First-principles data

At the r2SCAN+rVV10 level, Rb₂Pd₂S₃ in Fmmm, No. 69 shows a formation enthalpy of -0.92 eV/atom.
At the PET-OMAD-S (machine-learned potential) level, TaNbC₂ in I4₁/amd, No. 141 shows a formation enthalpy of -0.66 eV/atom.
According to r2SCAN, Mn2CuAl in Fm-3m has a formation enthalpy of -0.14 eV/atom.
According to HSE06, NiGe in P4/nmm, No. 129 has a formation enthalpy of -0.24 eV/atom.
According to PBEsol, MgCd₄S₂Te₃ in R3m, No. 160 has a formation enthalpy of -0.55 eV/atom.
According to r2SCAN+rVV10, Al₃AsSe₆ in P31m, No. 157 has a formation enthalpy of -0.74 eV/atom.
At the r2SCAN level, BaMn₃O₆ in C2/m, No. 12 shows a formation enthalpy of -2.30 eV/atom.
At the LDA level, Mg₄ZnCdO₆ in C2/m, No. 12 shows a formation enthalpy of -2.53 eV/atom.
According to MACE-MPA-0 (machine-learned potential), Rh₆Pt in C2/m, No. 12 has a formation enthalpy of -0.01 eV/atom.
At the r2SCAN level, YNbF₆ in R3̄m, No. 166 shows a formation enthalpy of -3.68 eV/atom.
At the r2SCAN level, TbNiC₂ in Amm2, No. 38 shows a formation enthalpy of -0.50 eV/atom.
According to r2SCAN+rVV10, TlTa₇Mo₂N₁₀ in P6̄m2, No. 187 has a formation enthalpy of -1.10 eV/atom.
At the PBEsol level, Ni₄AlGe₃ in Im3̄m, No. 229 shows a formation enthalpy of -0.26 eV/atom.
According to r2SCAN+D3(BJ)-ATM, CaTiO₃ in R3̄, No. 148 has a formation enthalpy of -3.44 eV/atom. In experiments on CaTiO3 (Pnma), the formation enthalpy is -1661 kJ/mol (298 K, Kubaschewski's thermochemical tables).
At the r2SCAN level, LiGdNiGe in F4̄3m, No. 216 shows a formation enthalpy of -0.53 eV/atom.
At the r2SCAN level, Cu₃NbS₄ in I4̄, No. 82 shows a formation enthalpy of -0.63 eV/atom.